Computed values

CoSnO3 (R3c) was studied in r2SCAN+U, where its energy above the convex hull equals 11 meV/atom, its theoretical density equals 6.64 g/cm^3 and its E_form (SOC) equals -1.658 eV/atom. O vacancy in Hf7TiO16 (P1) (site 1a at 0.36 0.12 0.3) was studied in HSE06 hybrid DFT (remark: further charges may be stable), where its (2+/+) thermodynamic transition level above the valence band edge equals 3.61 eV, its (2+/+) thermodynamic transition level below the conduction band edge equals 1.13 eV, its (+/0) thermodynamic transition level above the valence band edge equals 3.72 eV and its donor ionization energy (+/0) equals 1.03 eV. Within r2SCAN meta-GGA, SmMg₂H₇ (P4₁2₁2) is found to have an electron effective mass m* of 1.20 m₀. Valence-band holes in zircon ErVO₄ was studied in r2SCAN+SOC, where its highest power factor normalised by the relaxation time at 300 K equals 14 ×10¹⁰ W/(m K² s), its highest power factor normalised by the relaxation time at 600 K equals 37 ×10¹⁰ W/(m K² s) and its highest power factor normalised by the relaxation time at 900 K equals 52 ×10¹⁰ W/(m K² s). Within r2SCAN meta-GGA, AlMnSb₂O₈ (Cmmm) is found to have a highest spin moment of any atom of 3.739 Bohr magnetons. Within r2SCAN+U, La₂NiPtO₆ (C2/m) is found to have an energy above the convex hull of 12 meV/atom, a theoretical density of 8.39 g/cm^3 and an E_form (SOC) of -2.461 eV/atom. Within r2SCAN+U+rVV10, Co3TeO8 (R-3m) is found to have a logarithmic volume derivative of the magnetic moment of 0.71 and a hydrostatic bulk modulus of 46.3 GPa. SnSe2 (R-3m) was studied in HSE06 hybrid DFT, where its ε_∞ equals 7.93, its real part of the refractive index equals 2.82, its birefringence equals 0.624, its R (below E_g) equals 0.226 and its α_e equals 13.4 Å³ per formula unit. In the lab, SnSe2 (CdI2 type, P-3m1) shows a size of the birefringence of 0.38 (single crystal, at 1000 nm). In the lab, SnSe2 (P-3m1) shows an electronic permittivity of 10.7 (in the basal plane) and a refractive index of 2.88 (at 589 nm, least principal value). 1T-PtS₂ (P-3m1) was studied in HSE06+SOC, where its Seebeck coefficient S_a of the undoped material at 600 K equals -571 μV/K, its Seebeck coefficient S_a of the undoped material at 900 K equals -330 μV/K and its intrinsic S_cc(900 K) equals -153 μV/K. ScAlGe (Pnma) was studied in r2SCAN meta-GGA, where its magnitude of e²qQ/h at the Al site equals 4.21 MHz, its Al NQR frequency ν_NQR (highest line) equals 1.20 MHz, its electric field gradient V_zz at Ge equals 7.31 ×10²¹ V/m², its (V_xx − V_yy)/V_zz at the Ge site equals 0.25, its magnitude of e²qQ/h at the Ge site equals 34.6 MHz and its Ge NQR frequency ν_NQR (highest line) equals 5.74 MHz. a film of nickel (111) on tantalum pentoxide (110) was studied in r2SCAN+rVV10 (remark: this method failed a lab check: a work of adhesion's change between two substrates), where its W_sep equals 1.41 J/m2, its work of adhesion (capped at twice the metal surface energy) equals 1.41 J/m2 and its contact angle equals 115 degrees. CaCu2Zn2 (I4/mmm) was studied in r2SCAN meta-GGA, where its Ca 3d partial density of states at the Fermi level per eV per Ca atom equals 0.52, its Cu 3d partial density of states at the Fermi level per eV per Cu atom equals 0.074 and its Zn 3d partial density of states at the Fermi level per eV per Zn atom equals 0.006. 2H-CuAlO₂ (P6₃/mmc) (absolute temperature 600 K) was studied in r2SCAN meta-GGA, where its heat-carrier mean free path (median) equals 22 nm, its median group velocity v_g of the heat carriers equals 4.9 km s⁻¹ and its τ_median of heat-conducting phonons equals 3.6 ps. The (10-1) surface of La2SiO5 (C2/c) (ending in half a plane of O over O) was studied in r2SCAN meta-GGA, where its shift of the outer O atoms toward the vacuum, relative to the slab midplane equals -0.21 Å. Ra2US6 (P42/nmc) was studied in r2SCAN+rVV10 shifted to the HSE06 gap, where its n_∞ equals 2.32, its ε_∞ equals 5.39, its real part of the complex refractive index at 589 nm equals 2.50, its birefringence in the long-wavelength limit equals 0.142, its optical birefringence at 589 nm equals 0.275 and its direct absorption onset at α = 1 μm⁻¹ equals 2.39 eV. AgCrHfSe₄ (Imma) was studied in r2SCAN meta-GGA, where its electron density-of-states effective mass equals 0.83 m₀, its effective density of states in the conduction band at 300 K equals 1.9e+19 cm⁻³, its energy separation to the next conduction band of the same spin equals 0.01 eV, its effective mass of holes equals 0.62 m₀, its valence-band density-of-states effective mass equals 1.1 m₀ and its VB effective density of states at 300 K equals 2.8e+19 cm⁻³. Within r2SCAN+rVV10, the (001) surface of C22H20CuN4O6 (P-1) (ending in H (out of CH) over O, H, CN (out of C2N), C, H, C, C (out of C2N), H, C (out of CH) and H) is found to have a calculated electronic band gap of the surface of 1.75 eV. Within r2SCAN meta-GGA, Li2CaNb2O7 (Imm2) is found to have an E(VB) − E(VB−1) of 0.03 eV. Within a dielectric-dependent hybrid+SOC, β-Al0.5Ga1.5O3/β-Al0.75In0.25GaO3 on β-Al0.5Ga1.5O3(001) (remark: this method failed a lab check: barrier for holes) is found to have a valence-band edge of β-Al₀.₅Ga₁.₅O₃ above that of β-Al₀.₇₅In₀.₂₅GaO₃ of 0.0223 eV. Within rev-vdW-DF2, CH₂ClF (P2₁) is found to have a magnetic moment of 0.00 Bohr magnetons per atom. Within r2SCAN meta-GGA, Mg₂IrCu (P4/mmm) is found to have a ⟨q_Bader⟩(Mg) of 1.59 e, a ⟨q_Bader⟩(Ir) of -2.06 e and a ⟨q_Bader⟩(Cu) of -1.12 e. Within r2SCAN meta-GGA, Re₃S₄Br (P2₁/c) is found to have a volume per atom of 24.0 Å³/atom. Within r2SCAN+U, Mg2MnSbO6 (P1) (at 300 K) is found to have a phonon frequency at which cumulative κ_lat reaches 50% of the total of 83 cm^-1 and a phonon frequency at which cumulative κ_lat reaches 90% of the total of 200 cm^-1. Within r2SCAN+rVV10, TaHI6 (P-1) is found to have a d_NN(H–I) of 1.91 Å and a d_NN(Ta–I) of 2.71 Å.